Computed values

| Formula | Symmetry | System | Theory | Result | experiment |
|---|---|---|---|---|---|
| Nb2Co2AlSb | I-42d | at 300 K | DFT (r2SCAN) | median heat-carrier MFP 68 nm; median speed of heat-carrying phonons 3.3 km/s; median lifetime of heat-carrying phonons 18 ps | - |
| cubic Cs₂PbCl₆ (110) on top of tetragonal LaOCl (001) | - | - | r2SCAN+rVV10 | ideal work of separation (W_sep) 0.12 J/m2; shortest interatomic distance across the interface 3.12 Å; interfacial dipole shift -0.52 eV | - |
| AgGdSeSrTe₂ | Cmcm, No. 63 | - | r2SCAN+rVV10 | formation energy from the elements -1.52 eV per atom | - |
| Pd-Au-Bi compound Pd₅AuBi₄ | Immm, No. 71 | strained +2.25% in shear between [010] and [001] | PET-OMAD-S (machine-learned potential) | energy relative to the unstrained structure 0.475 meV atom⁻¹; shearing stress (τ) 0.380 GPa | - |
| double perovskite Ba₂InO₆Ta | - | - | r2SCAN+D3(BJ)-ATM | formation energy from the elements -3.03 eV per atom | - |
| hafnium indium carbide (Hf₂InC) | R3m, No. 160 | - | DFT (r2SCAN) | elastic tensor component C11 292 GPa; elastic tensor component C12 69.2 GPa; elastic tensor component C13 61.3 GPa; elastic tensor component C33 264 GPa; elastic tensor component C44 81.5 GPa; elastic tensor component C14 -2.9 GPa | - |
| C₂₂H₃₄CoN₂O₂₀Zn | P-1, No. 2 | - | r2SCAN+U+rVV10 | N 2p orbital occupancy per atom 3.7; normalized first moment of the occupied N 2p projected density of states about the VBM -7.35 eV; H 1s orbital occupancy per atom 0.5; normalized first moment of the occupied H 1s projected density of states about the VBM -6.43 eV; Zn 3d orbital occupancy per atom 10; normalized first moment of the occupied Zn 3d projected density of states about the VBM -3.81 eV | - |
| Cd₃S₃SnTe | Amm2, No. 38 | - | DFT (PBEsol) | formation energy from the elements -0.40 eV per atom | - |
| Ba4Bi2O | I4/mmm | holes | HSE06+SOC | thermoelectric power (TEP) at 900 K with doping of 1e+18 per cubic centimetre 153 μV K⁻¹; thermoelectric power (TEP) at 900 K with doping of 1e+19 per cubic centimetre 294 μV K⁻¹; thermoelectric power (TEP) at 900 K with doping of 1e+20 per cubic centimetre 137 μV K⁻¹; thermoelectric power (TEP) at 900 K with doping of 1e+21 per cubic centimetre 54 μV K⁻¹ | - |
| BrC₂Li₃ | Cm, No. 8 | - | DFT (r2SCAN) | volume 16.5 Å3/atom | - |
| niobium iron carbide (Nb₄FeC₂) | Cmcm, No. 63 | - | DFT (r2SCAN) | average Bader charge of Nb 1.23 e; average Bader charge of Fe -1.14 e; average Bader charge of C -1.89 e | - |
| sodium thallium chloride (Na₂TlCl₅) | Cmcm, No. 63 | - | r2SCAN+rVV10 shifted to the HSE06 gap | calculated offset of the absorption onset above the band gap 0.09 eV; direct absorption onset at α = 10 μm⁻¹ 3.54 eV; α_dir(589 nm) 0.00 per μm; ideal solar cell efficiency η (thickness L = 0.5 μm, direct absorption) 7.8 % | - |
| Sc-Ta-Pd compound Sc₂TaPd₉ | P4/mmm, No. 123 | (001) facet | DFT (r2SCAN) | E_surf 1.81 J/m2 | - |
| BCl₂H₄KZn | P2₁/m, No. 11 | free carriers (electrons) | HSE06+SOC | thermoelectric power (TEP) at room temperature with doping of 1e+18 per cubic centimetre -424 μV K⁻¹; thermoelectric power (TEP) at room temperature with doping of 1e+19 per cubic centimetre -232 μV K⁻¹; thermoelectric power (TEP) at room temperature with doping of 1e+20 per cubic centimetre -79 μV K⁻¹; thermoelectric power (TEP) at room temperature with doping of 1e+21 per cubic centimetre -22 μV K⁻¹ | - |
| Y8C3Se4S | R-3m | - | DFT (r2SCAN) | worst-axis ρ0λ 31.4 ×10⁻¹⁶ Ω m² | - |
| potassium bismuth selenide (KBiSe₂) | R3m, No. 160 | pressurized to 4.5 GPa | DFT-LDA | volume 26.2 Å3/atom | KBiSe2 (R-3m) at ambient pressure: volume 30.22 Å³/atom (298 K, diffraction) |
| Sc₂SeSi | R-3m, No. 166 | - | hybrid DFT (HSE06) | calculated band-gap energy 0.00 eV | - |
| zinc platinum nickel nitride (ZnPtNi₂N) | P4/mmm, No. 123 | - | MACE-MPA-0 (machine-learned potential) | polycrystalline shear modulus in the Voigt-Reuss-Hill approximation 53.31 GPa; polycrystalline Young's modulus (Hill) 144.5 GPa; elastic modulus C11 305.9 GPa; elastic modulus C12 164.0 GPa; elastic modulus C13 119.6 GPa; elastic modulus C33 174.4 GPa | - |
| lanthanum platinum zinc phosphide (La₂Pt₆ZnP) | Pmmn, No. 59 | - | DFT (r2SCAN) | reflectivity (450 nm) 49 %; reflectivity (550 nm) 51 %; reflectivity (633 nm) 52 %; reflectivity (650 nm) 52 % | - |
| NaNiCl3 | R-3 | - | HISS | elastic modulus C44 15.24 GPa; largest local magnetic moment (spin contribution) 1.743 μB; Hill-averaged Poisson ratio 0.290; longitudinal wave velocity of the polycrystalline aggregate 4.439 km/s; polycrystalline shear wave velocity 2.414 km/s; elastic-constant Debye temperature TD 288.7 K | - |
| strontium iridium oxide (Sr₃IrO₆) | P2₁/c, No. 14 | (10-1) facet, top layer O, then O and O | DFT (r2SCAN) | mean tensile surface stress (τ11 + τ22)/2 0.2 N/m | - |
| silver gold tantalum sulfide (AgAuTa₂S₄) | P-3m1, No. 164 | - | DFT (r2SCAN) | density of states at the Fermi energy including spin-orbit interaction 0.13 per eV per atom | - |
| Sr-Au-Sn compound Sr₂AuSn₃ | Fmmm, No. 69 | - | DFT (r2SCAN) | real part of the dielectric constant at a wavelength of 633 nm 3.8; imaginary part of the dielectric function at 633 nm 25 | - |
| yttrium nickel telluride (Y₄NiTe₃) | Cmmm, No. 65 | - | r2SCAN+rVV10 | Y-4d N(EF) per eV per Y atom 0.68; Ni-3d N(EF) per eV per Ni atom 0.36; Te-5s N(EF) per eV per Te atom 0.005; Te-5p N(EF) per eV per Te atom 0.052 | - |